Simulation summary

Na2RhSbSe4 (P21/m, No. 11), m/n superlattice, m = 2, n = 2
functional: BEEF-vdW
calculated band gap: 0.3 eV

TaP (P-62m)
functional: rev-vdW-DF2
density of states within about 0.2 eV of the Fermi level: 0.401 states/eV per atom

CuGa2AsS2 (I-4m2, No. 119)
functional: r2SCAN
distance to the next valence band: 0.00 eV

Sr3BN3 (P4/mmm, No. 123)
functional: r2SCAN
mean phonon frequency (Sr): 134 cm-1
mean phonon frequency (B): 754 cm-1
mean phonon frequency (N): 424 cm-1

RuXeF7 (P21/c, No. 14)
functional: r2SCAN+rVV10 shifted to the HSE06 gap
refractive index at 589 nm (at 53° from a): 1.67
refractive index at 589 nm (at 15° from c): 1.77
refractive index at 589 nm (along b): 1.85

ScAgPo2 (P-3m1, No. 164)
functional: r2SCAN+rVV10
rms displacement at 298 K (Sc, c): 0.115 Å
rms displacement at 298 K (Sc, perpendicular to c): 0.118 Å
rms displacement at 298 K (Ag, c): 0.172 Å
rms displacement at 298 K (Ag, perpendicular to c): 0.159 Å
rms displacement at 298 K (Po, c): 0.108 Å
rms displacement at 298 K (Po, perpendicular to c): 0.108 Å

KLaTiO4 (P4/nmm, No. 129)
functional: HSE06
calculated band gap: 4.1 eV
experimental value: band gap 4.09 eV (powder)

Ca2RhZnO6 (C2/m, No. 12)
functional: PBEsol+DMFT
largest lasting moment of a d shell in the paramagnet: 1.729 μB
largest instantaneous moment of a d shell: 2.197 μB

BiAuSe2 (R-3m, No. 166)
functional: HSE06
calculated band gap: 1.2 eV

Rb2Li14Pb3O14 (Immm, No. 71)
functional: r2SCAN
remark: without LO-TO splitting
highest zone-center phonon frequency: 685 cm-1

ThHf2N4 (Pnma, No. 62), (111) surface
functional: r2SCAN
surface energy: 1.7 J/m2

C10H10Cd2N4O10 (P21/c)
functional: HSE06
calculated least direct gap: 4.47 eV
calculated band gap with spin-orbit coupling: 4.42 eV